DFT results

With DFT (PBEsol), we obtain for tetragonal Fe$_5$ZrTi$_4$ (P4/mmm, No. 123) an atomic volume of 13 A^3/atom. With DFT (r2SCAN), we obtain for cubic Co$_{20}$TaHf$_2$B$_6$ (Fm-3m, No. 225) an atomic volume of 10 A^3/atom. Calculations on tetragonal Al$_2$Pd$_5$Mg (I4/mmm, No. 139) with hybrid DFT (HSE06) yield an atomic volume of 15 A^3/atom. With DFT (r2SCAN), we obtain for Y2CoRuZn (Imm2) an atomic volume of 19 A^3/atom. Calculations on rhombohedral Cs$_2$HI (R-3m, No. 166) with r2SCAN+rVV10 yield an atomic volume of 43 A^3/atom. Calculations on Cs3TlCo2F8 (P-3m1) with r2SCAN+U yield an atomic volume of 22 A^3/atom. With r2SCAN0, we obtain for cubic NiDySb (F-43m, No. 216) an atomic volume of 21 A^3/atom. In the lab, it shows a volume of 20.92 Å³/atom (diffraction). Calculations on orthorhombic SiNH (Pca2$_1$, No. 29) with r2SCAN+rVV10 yield an atomic volume of 11 A^3/atom. Calculations on a random solid solution of Hf$_{0.938}$Nb$_{0.062}$O$_2$ (P2$_1$/c, No. 14) with DFT (r2SCAN) yield an atomic volume of 12 A^3/atom. With DFT (PBEsol), we obtain for MgSc2Ta (Cmmm) an atomic volume of 21 A^3/atom. Calculations on ZrTiO4 (P21/c) with DFT (r2SCAN) yield an atomic volume of 12 A^3/atom. Calculations on orthorhombic Sc$_2$BaO$_4$ (Pnma, No. 62) with DFT (r2SCAN) yield an atomic volume of 13 A^3/atom. Experimentally, Sc2BaO4 (C2/c) has a volume of 14.01 Å³/atom (diffraction).